crystal & space group & system & theory & result & lab value \\
\hline
Au1 Cu1 Mg2 Si2 & F222, #22 & - & PBEsol & density of states N(E) averaged over approximately E$_F$ ± 0.2 eV 0.375 states/eV per atom & - \\
zinc-blende AlP & F-43m & - & GFN1-xTB (tight binding) & cell volume per atom 21.5 A^3/atom & - \\
Ta3Nb4W & Pmmm & - & r²SCAN & cell volume per atom 17.7 A^3/atom & - \\
hexagonal Cr$_3$Ti$_3$Si$_2$B & P$\bar{6}$2m & - & r²SCAN & maximum atomic magnetic moment μ$_{max}$ 1.78 μ_B; saturation magnetic polarisation J$_s$ 0.46 T; magnitude of the spin polarisation P at the Fermi energy 35 %; energy change from FM to the most stable non-FM ordering 122 meV per magnetic atom & - \\
cubic PbCsBO$_3$ & P2$_1$3 & - & r²SCAN & m$_e$* 1.35 m_e & - \\
monoclinic mercury molybdenum oxide (Hg$_2$Mo$_2$O$_7$) & P2/c & - & r²SCAN & ρ 6.98 g cm⁻³; energy relative to the most stable decomposition products -4 meV per atom; cohesive energy of the solid 4.55 eV atom⁻¹ & - \\
monoclinic indium aluminum fluoride (InAlF$_4$) & C2/c & - & r2SCAN+rVV10 & net magnetization 0.00 μB/atom & - \\
beta-LuBO$_3$ & - & - & PBE & cell volume per atom 11.6 A^3/atom & volume = 11.31 Å³/atom (diffraction) \\
rock-salt HfN & - & under an applied pressure of 1.5 GPa & PBE+SOC & density of states N(E) averaged over approximately E$_F$ ± 0.2 eV 0.299 states/eV per atom; Fermi velocity averaged over the Fermi surface 10.79 10⁵ m/s & - \\
matlockite-type PbBrF & - & - & HSE06 & ΔE$_f$ -1.72 eV atom⁻¹ & - \\
trigonal TaSeS & P$\bar{3}$m1 & - & r2SCAN+rVV10 & net magnetization 0.00 μB/atom & - \\
InAl2As3 & Imm2 & - & HSE06@PBE & computed bandgap energy 1.81 eV & - \\
F6 In1 Rb2 Sc1 & Fm-3m, #225 & - & r2SCAN+rVV10 & net magnetization 0.00 μB/atom & - \\
hexagonal SrPt$_5$ intermetallic & P6/mmm & - & r²SCAN & ρ 15.75 g cm⁻³; energy relative to the most stable decomposition products -47 meV per atom; cohesive energy of the solid 5.63 eV atom⁻¹; Fermi-level density of states 0.50 per eV per atom & density = 16.14 g/cm³ (Cu5Ca type) \\
monoclinic MgGeB$_2$O$_6$ & C2/c & - & r²SCAN & ρ 4.42 g cm⁻³; energy relative to the most stable decomposition products 64 meV per atom; cohesive energy of the solid 5.92 eV atom⁻¹ & - \\
BaBr2Cl4 & I422 & - & r²SCAN & ρ 3.19 g cm⁻³; energy relative to the most stable decomposition products 97 meV per atom; cohesive energy of the solid 2.63 eV atom⁻¹ & - \\
monoclinic cesium gadolinium gallium oxide (Cs$_2$GdGaO$_4$) & P2$_1$ & - & r²SCAN & computed bandgap energy 3.92 eV & - \\
rhombohedral scandium aluminum nitride (ScAlN$_2$) & R$\bar{3}$m & strained +2.25% in shear between [0001] and [11$\bar{2}$0] & PBEsol & average nearest-neighbor distance 2.089 Å; smallest first-neighbour distance of scandium 2.173 Å; maximum distance from Sc to its first-shell neighbors 2.205 Å & - \\
trigonal YRh$_3$Ga$_2$ intermetallic & P$\bar{3}$m1 & - & r²SCAN & net magnetization 0.00 μB/atom & - \\
rhombohedral HgK$_4$CS & R3m & +2% (0001) biaxial strain, out-of-plane dimension fixed & PBEsol & energy relative to the unstrained structure 1.806 meV per atom; mean in-plane stress σ$_∥$ (positive = tensile) 0.846 GPa & - \\
Ga3As2P & I-4m2 & (100) surface, 4.0 Å film & r²SCAN & surface EA 3.59 eV & - \\
rhombohedral cesium aluminum fluoride (Cs$_3$AlF$_6$) & R$\bar{3}$ & - & r²SCAN & optical dielectric constant calculated with r2SCAN 2.21 & - \\
monoclinic cobalt titanium sulfide (CoTi$_4$S$_8$) & C2/m & double counting: fixed, kelvin: 600 & PBEsol+DMFT at 600 K with a fixed double counting, paramagnetic & energy gap from paramagnetic DMFT 0.0 eV; largest long-lived local moment along one axis in paramagnetic DMFT 1.4 μ_B; maximum instantaneous local moment along a single axis (DMFT) 1.78 μ_B & - \\
hexagonal lead telluride (PbTe) & P$\bar{6}$m2 & - & PBEsol & ΔE$_f$ -0.25 eV atom⁻¹ & PbTe (Fm-3m): formation enthalpy = -69.5 kJ/mol \\